When alpha-manganese(II) sulfate (at a temperature of 300 K) is calculated with r²SCAN+U, the cubic-to-harmonic force ratio in percent at classical thermal displacements is 12, the four-phonon percentage of the total scattering rate of heat-carrying phonons is 14 and the percent of lattice heat conduction due to interband phonon tunneling is 8.
We ran GGA-PBEsol on monoclinic Ba2SnPbO6 (C2/m) and found that its atomic volume is 14.8 Å3/atom.
We ran PET-OMat-S (machine-learned potential) on monoclinic ordered PbSe0.2Te0.8 (C2/m) and found that its compression modulus is 36 GPa.
We ran r²SCAN on tetragonal Ag2ZnAl3 (P4/mmm) and found that its Zn–Al nearest-neighbor distance is 2.81 Å and its Ag–Al nearest-neighbor distance is 2.83 Å.
When tetragonal La2Pd3AuSb4 (P-4m2) is calculated with r²SCAN, the lanthanum 5d density of states at the Fermi energy per eV per lanthanum atom is 0.35, the lanthanum 4f density of states at the Fermi energy per eV per lanthanum atom is 0.12, the palladium 4d density of states at the Fermi energy per eV per palladium atom is 0.22, the gold 5d density of states at the Fermi energy per eV per gold atom is 0.078, the antimony 5s density of states at the Fermi energy per eV per antimony atom is 0.036 and the antimony 5p density of states at the Fermi energy per eV per antimony atom is 0.30.
When holes in Cu2Al2TeSe3 (C2) is calculated with HSE06+SOC, the maximum PF/τ at room temperature with a Seebeck coefficient of at least 100 μV/K in magnitude is 8.5 ×10¹⁰ W/(m K² s).
When tetragonal Sc2WCo5B2 (P4/mbm) is calculated with r²SCAN, the Drude plasma frequency is 2.54 eV, the root mean square (RMS) electron velocity on the Fermi surface is 2.94 ×10⁵ m/s, the resistivity–mean free path product (ρλ) is 24.3 ×10⁻¹⁶ Ω m², the min. plasma freq. is 1.68 eV, the largest principal plasma frequency is 3.71 eV and the ρ0λ along the best axis is 12.2 ×10⁻¹⁶ Ω m².
We ran r²SCAN on monoclinic TiPdAu6 (C2/m) and found that its magnitude of the spin contribution to the titanium magnetic moment in the presence of SOC is 0.34 μB and its net spin moment with SOC is 0.48 μB per formula unit.
We ran r²SCAN on Zr3GeO8 (I-42m) and found that its atomic volume is 11.0 Å3/atom. As measured, it has a volume of 10.91 Å³/atom (diffraction).
When La3Al4Sn2 (C2/m) is calculated with r²SCAN, the unscreened plasma energy of the conduction electrons is 3.09 eV, the smallest principal Drude plasma energy ħω_p is 2.57 eV, the lowest plasmon excitation energy is 12.93 eV, the −ε1/ε2 at 633 nm is 0.01, the solar energy absorption of an opaque layer is 47 % and the daylight transmission at 10 nm thickness is 29 %.
When a neutral Ti vacancy defect in tetragonal TiNi2Rh (P4/mmm) is calculated with r²SCAN, the net magnetic moment of the vacancy supercell relative to the pristine supercell is 2.31 μB.
We ran r²SCAN with HSE06 band edges on Mg on Cu's site in SrCuAs (P63/mmc) and found that its (+/0) donor level above the valence band is 0.51 eV and its (+/0) donor level below the conduction band is 0.03 eV.